Simulation summary

Bi₂In₃La (C2/c, no. 15)
functional: r²SCAN+rVV10
La 5d orbital occupancy per atom: 2.2
centre of gravity of the occupied La 5d states with respect to the Fermi energy: -2.33 eV
La 4f orbital occupancy per atom: 0.2
centre of gravity of the occupied La 4f states with respect to the Fermi energy: -1.26 eV
In 5s orbital occupancy per atom: 1.3
centre of gravity of the occupied In 5s states with respect to the Fermi energy: -4.99 eV

Al₃As₂BP₂ (Cmm2, no. 35)
functional: PET-MAD-S 1.6 (machine-learned potential)
Debye temperature from elastic wave velocities: 517.8 K

ruthenium aluminide (110) in contact with hafnium germanate (001)
functional: r²SCAN+rVV10
equilibrium interfacial distance d_0: 1.23 angstrom

AsBa₂BiZn (P2₁/m, no. 11), 300 K
functional: r²SCAN+rVV10
median speed of the phonons responsible for heat conduction along the easiest heat-flow direction: 1.3 km s⁻¹
median heat-carrier lifetime in the most thermally conductive direction: 11 ps

GaSiAsSe (P3m1)
functional: r²SCAN+rVV10
E_above_hull: 39 meV per atom
atomization energy per atom: 3.77 eV/atom
density: 4.39 g/cm³

MnSi₂V₅ (P4̄m2, no. 115), under uniaxial strain of +1.5% in the [001] direction
functional: PET-MAD-S 1.6 (machine-learned potential)
E(ε) − E(0): 2.285 meV per atom
uniaxial stress (tension positive): 4.064 GPa

C₁₀H₁₄N₈O₅ (Pmmn, no. 59)
functional: r²SCAN+rVV10
electron effective mass m*: 5.30 m0

Ba₂FeO₄ (P2₁/c, no. 14)
functional: r²SCAN+U
conduction-band density-of-states effective mass: 12 m0
N_C (300 K): 1e+21 per cm³
energy difference from the first conduction band to the next with the same spin: 0.00 eV
effective mass of holes: 20 m0
m*_DOS,h: 18 m0
300 K effective density of valence-band states N_V: 1.9e+21 per cm³

BaPb2S3 (Immm), (130) surface
functional: r²SCAN+rVV10
surface formation energy: 0.38 J/m2

Rb2Pb(SeO4)2 (R-3m), electrons
functional: r²SCAN+SOC
900 K Seebeck coefficient when doped to 1e+18 carriers per cubic centimeter: -666 μV/K
900 K Seebeck coefficient when doped to 1e+19 carriers per cubic centimeter: -468 μV/K
900 K Seebeck coefficient when doped to 1e+20 carriers per cubic centimeter: -275 μV/K
900 K Seebeck coefficient when doped to 1e+21 carriers per cubic centimeter: -106 μV/K

HfRu₂V (Fm3̄m, no. 225)
functional: r²SCAN
Hf 5d PDOS at E_F (states/eV/Hf atom): 0.16
V 3d PDOS at E_F (states/eV/V atom): 0.81
Ru 4d PDOS at E_F (states/eV/Ru atom): 0.31

Al₃Dy₂Si₂ (C2/m, no. 12), (001) slab, terminated by half a plane of Al, with Al and Dy beneath
functional: r²SCAN
displacement of surface aluminum atoms away from the middle of the slab: -0.06 angstrom

Al₃Ga₅S₃Se₅ (P3m1, no. 156), at p = 4.5 GPa
functional: TASK
harmonic mean of the directional hole effective masses: 0.568 m0

argyrodite BrLi₆O₅P
functional: DSH
theoretical minimum direct band gap: 9.006 eV

CaPd5Sb2 (Immm)
functional: r²SCAN
real part ε_1 of the complex permittivity for 633 nm light: -5.5
Im(ε) at 633 nm: 15

CaGa₂NiRu (I4̄m2, no. 119), 99Ru Mössbauer spectrum
functional: r²SCAN
Ru Mössbauer shift δ (w.r.t. Ru metal): -0.37 mm/s
Mössbauer quadrupole coupling of ruthenium: 0.39 mm/s
main component V_zz of the EFG tensor at Ru: 5.05 ×10²¹ V/m²
EFG asymmetry (Ru): 0.00

CaCl₂H₂Yb (P4mm, no. 99), 300 K
functional: r²SCAN
lattice thermal conductivity κ_L: 2.9 W/(m·K)
isotopically pure lattice thermal conductivity: 2.9 W/(m·K)
lattice thermal conductivity κ_L for 100 nm grains: 2.2 W/(m·K)
thermal diffusivity α (lattice only): 1.6 mm²/s
heat capacity at constant volume (C_v): 1.79 MJ/(m³ K)
heat-capacity-weighted phonon–phonon linewidth in per cent of frequency: 2.5

AuBSe₂ (I4̄2d, no. 122)
functional: HSE06+D3
theoretical band gap E_g: 1.83 eV

Ir5Rh3 (P4/mmm)
functional: HSE06
mean density of states in a window of roughly ±0.4 eV centred on E_F: 0.797 states/eV per atom

Ba2PF (P3m1)
functional: r²SCAN+rVV10
E_above_hull: 118 meV per atom
atomization energy per atom: 4.47 eV/atom
density: 4.14 g/cm³

BiCuOSe (bismuth copper oxyselenide) (P4/nmm, no. 129)
functional: AMSET without the carriers' screening of phonons (r²SCAN's bands fitted to HSE06's, with spin-orbit coupling)
p-type carrier mobility at 300 K computed with AMSET: 19 cm²/Vs
p-type PF_max (AMSET, 300 K): 13.8 μW/(cm K²)
AMSET-predicted Seebeck coefficient α at n_h = 10¹⁹ cm⁻³ and T = 300 K: 403 μV/K
ZT_max (p-type, T = 300 K, κ_ph assumed): 0.34
second-best-axis μ_p at 300 K computed with AMSET: 24 cm²/Vs
1/τ_POP (holes, pure crystal, 300 K): 120.4 per ps
experiment: hole mobility 8.81 cm²/(V s) (polycrystal, 97.5% dense, 1.1e+18 carriers per cm³, 295 K, Hall mobility, AC Hall effect)

K3Ag3Sb2 (R-3m)
functional: OFR2
harmonic mean of the directional hole effective masses: 0.550 m0

BiP₅Sc₇ (Cmcm, no. 63)
functional: r²SCAN
main component V_zz of the EFG tensor at Bi: -22.5 ×10²¹ V/m²
EFG asymmetry (Bi): 0.42
abs(C_Q) for Bi: 229 MHz
highest Bi NQR frequency: 37.6 MHz

Zn2(O2)F4 (C2/m)
functional: r²SCAN+rVV10
atomic volume: 12.6 A^3/atom